Calculated properties

Calculations on SiO2 in C2/m with HSE yield a calculated band-gap energy of 7.5 eV. In the lab, SiO2 (quartz, P3121) shows a band gap of 9.0 eV (approximate).

Calculations on TiSnS₂Te₂ in C2, no. 5 (constrained to the WSnS₂Te₂ lattice) with B3LYP yield a calculated band-gap energy of 1.4 eV.

With HSE, we obtain for Y₂NpO₆ in P4₂/mnm, no. 136 a calculated band-gap energy of 3.7 eV.

With DD-RSH-CAM, we obtain for CaSnF₆ in P312, no. 149 a calculated band-gap energy of 12.8 eV.

With vdW-DF-cx, we obtain for stannite-type copper cadmium tin sulfide ([100] axis strained uniaxially by +1%) a calculated band-gap energy of 0.0 eV. Measurements on unstrained Cu2CdSnS4 (I-42m) find a band gap of 1.38 eV.

With GGA-PBEsol, we obtain for AcScTeO₆ in P312, no. 149 ([0001] axis strained uniaxially by +1%) a calculated band-gap energy of 2.9 eV.

With HSE, we obtain for the (11-20) surface of Ta4SnC2As in P-6m2 (4.9 Å film) a calculated band-gap energy of 0.0 eV.

Calculations on C4H5BrAtN3 in P-1 with DD-r²SCANH yield a calculated band-gap energy of 3.8 eV.

Calculations on Zn₂Hg₂SSe₃ in P3m1, no. 156 (+0.8% equibiaxial strain in (0001)) with HSE yield a calculated band-gap energy of 0.8 eV.

Calculations on InSiAs in Imm2, no. 44 with HSE yield a calculated band-gap energy of 1.2 eV.

With HSE, we obtain for Ba₂TbRuO₆ in Fm3̄m, no. 225 (remark: 4f levels left out) a calculated band-gap energy of 2.2 eV.

With HSE, we obtain for C₁₂H₁₄N₂S₆ in P1̄, no. 2 a calculated band-gap energy of 1.6 eV.

With HSE, we obtain for NaAg3Cl4 in I-42m a calculated band-gap energy of 2.8 eV.

Calculations on BaTlBi in P3m1 with HSE yield a calculated band-gap energy of 0.8 eV.

Calculations on MgFePd₁₄ in P4/mmm, no. 123 with HSE yield a calculated band-gap energy of 0.0 eV.

Calculations on the (111) surface of Ba2Sr6Au in Fm-3m (14.1 Å film) with HSE03 yield a calculated band-gap energy of 0.0 eV.

With r²SCAN, we obtain for CaAg₆Sn₂ in P4/mmm, no. 123 a calculated band-gap energy of 0.0 eV.

With HSE, we obtain for CdGa₂SnAs₄ in I4̄2m, no. 121 a calculated band-gap energy of 0.6 eV.

Calculations on NaAlP in C2/m, no. 12 with HSE yield a calculated band-gap energy of 1.0 eV.

With vdW-DF-cx, we obtain for TiSn₃S₆Te₂ in P3m1, no. 156 ([112̄0] axis strained uniaxially by -1.5%) a calculated band-gap energy of 0.0 eV.

With HSE, we obtain for Rb₅ICl₄ in C2/m, no. 12 a calculated band-gap energy of 5.0 eV.

Calculations on NiZr₂Se₄ in C2/m, no. 12 with HSE yield a calculated band-gap energy of 0.0 eV.

With HSE, we obtain for C10H14O3S2 in P21 a calculated band-gap energy of 3.6 eV.

With LMBJ, we obtain for Mg₃Ga₂O₆ in R3m, no. 160 (constrained to the Mg₃In₂O₆ lattice) a calculated band-gap energy of 3.6 eV.

Calculations on In6S7 in P21/m (on the r2SCAN structure) with r²SCAN0 yield a calculated band-gap energy of 1.6 eV. Measurements on it find a band gap of 0.64 eV (single crystal, electrical conductivity and Hall coefficient against temperature).

Calculations on SrYCuSe₂S in Cmcm, no. 63 with HSE yield a calculated band-gap energy of 2.0 eV.

With HSE, we obtain for Ti2Nb2MoNi in P4mm (-3% biaxial strain in the (110) plane) a calculated band-gap energy of 0.0 eV.

Calculations on the (11-20) surface of CdCN2 in R-3m (12.3 Å film) with HSE yield a calculated band-gap energy of 3.3 eV.

Calculations on the (010) surface of Zr₃TaN₂ in Cmcm, no. 63 (11.0 Å thick film) with HSE yield a calculated band-gap energy of 0.0 eV.

With HSE, we obtain for Cu2InSe2S in Cc a calculated band-gap energy of 0.0 eV.

Calculations on Ga₃Al₄P₆As in R3m, no. 160 (+3.6% (0001) biaxial strain, out-of-plane dimension fixed) with optB88-vdW yield a calculated band-gap energy of 1.2 eV.

Calculations on HfTa2GeC2 in P63/mmc with r²SCAN yield a calculated band-gap energy of 0.0 eV.